DFT results

[r2SCAN] Pt3 Ta1(100) (space group Pmmn), terminated by Pt3 Ta1 over Pt3 Ta1: shift of the outer Ta atoms toward the vacuum, relative to the slab midplane = -0.18 Å, shift of the outer Pt atoms toward the vacuum, relative to the slab midplane = 0.01 Å
[r2SCAN] Dy1 O2 Rb1 (space group R-3m): volume per atom = 17 Å³/atom [experiment: volume = 16.96 Å³/atom (diffraction)]
[r2SCAN] Hg(OH)F (space group P212121), at 300 K: third-order force as a percentage of the second-order force for classical thermal displacements = 27, % of heat-carrying phonon scattering from 4ph processes = 16, wave-like tunneling share of κ_L in percent = 12
[r2SCAN] Al1 Ca2 Cu2 (space group C2/c): V_zz at the Ca nucleus = 1.93 ×10²¹ V/m², Ca-site field-gradient asymmetry parameter = 0.67, magnitude of C_Q(Ca) = 1.91 MHz, highest Ca NQR frequency = 0.389 MHz, V_zz at the Cu nucleus = 5.32 ×10²¹ V/m², Cu-site field-gradient asymmetry parameter = 0.11
[r2SCAN] Ca3 Cu2 Ga4 (space group C2/m): product of resistivity and electron mean free path along the least favourable axis = 33.1 ×10⁻¹⁶ Ω m²
[HSE06] Al1 Pd2 Ta1 (space group P4/mmm): θ_D^el = 346.1 K
[r2SCAN] Al1 Ga1 N4 Sc2 (space group P4/mmm), at 7.5 GPa: volume per atom = 10 Å³/atom
[r2SCAN+rVV10] Ag1 K2 S4 V1 (space group Fddd): volume per atom = 25 Å³/atom [experiment: volume = 26.18 Å³/atom (diffraction)]
[QSGW] rocksaline MgMoN2: computed minimum direct band gap = 2.385 eV
[r2SCAN+D3(BJ)] In4 S2 Se3 Te1 (space group Pm), at 1.5 GPa: median of the optical transition energies = 4.429 eV
[r2SCAN+rVV10 with HSE06 band edges] strontium thioindate (space group Fddd), In self-interstitial (remark: further charges may be stable): zero-phonon line energy E_ZPL for capture of an electron by the defect with charge +2 = 2.39 eV, Franck-Condon shift d_FC for capture of an electron by a center of charge +2 = 0.71 eV, mean phonon energy ħω for electron capture at q = +2 = 24 meV, lower limit of the Huang-Rhys parameter for electron capture at q = +2 = 29.4, classical electron capture barrier for charge state +2 = 1.01 eV, PL band maximum ħω_max for radiative capture of a CBM electron in charge state +2 = 1.69 eV
[r2SCAN] ZrPdSi (space group Pnma): ε″ (interband, 0.5 eV) = 27, ε″ (interband, 0.75 eV) = 29, ε″ (interband, 1 eV) = 33, ε″ (interband, 1.25 eV) = 37, ε″ (interband, 1.5 eV) = 30, ε″ (interband, 2 eV) = 23
[HSE06+D3(BJ)] C12H12O4 (space group C2/m) (remark: without LO-TO splitting): ω_max(Γ) = 3190 cm⁻¹
[r2SCAN] Bi3 Pd5 (space group Cmcm): volume per atom = 19 Å³/atom
[r2SCAN+U+rVV10] Cl6 Cs1 Mn1 Sc1 (space group P312): computed minimum direct energy gap = 3.53 eV
[r2SCAN+rVV10] Bi2 S1 Te2 (space group P21/m): electron effective mass along [100] = 0.049 m_e, effective mass of electrons along the crystallographic b axis = 0.67 m_e, m_e* (⊥ ab) = 16 m_e